Calculated properties

Crystal  Space group  Functional  net magnetic moment μ [μB per atom]  observed
BaSrSi$_{4}$  I$\bar{4}$m2  r²SCAN  0.00  -
BNH$_{2}$  R3m  r2SCAN+rVV10  0.00  -
CoPt$_{3}$  Pm$\bar{3}$m  r²SCAN  0.77  saturation moment per atom 0.61 μB
LuCl$_{3}$  P6$_{3}$/mmc  HSE06+D3  0.00  -
CoBeB3  Pmn21  r²SCAN  0.00  -
YTeSe  P4/nmm  optB86b-vdW  0.00  -
SnIF  Pnma  r2SCAN+rVV10  0.00  -
KVMoO$_{6}$  Cm  r²SCAN  0.00  -
BeGeN2  Pna21  r2SCAN+rVV10  0.00  -
AgAuCl$_{2}$  C2/m  optB86b-vdW  0.00  -
HP$_{2}$O$_{2}$F$_{3}$  P$\bar{1}$  r2SCAN+D4  0.00  -
Rb2CoO3  Cmcm  HSE  0.00  -
KBr$_{3}$  Pa$\bar{3}$  r2SCAN+rVV10  0.00  -
rhombohedral Cr$_{2}$Se$_{3}$  -  r²SCAN  1.20  -
RbNaSe  P4/nmm  r2SCAN+rVV10  0.00  -
cubic CsFe$_{2}$F$_{6}$  -  r²SCAN  0.00  -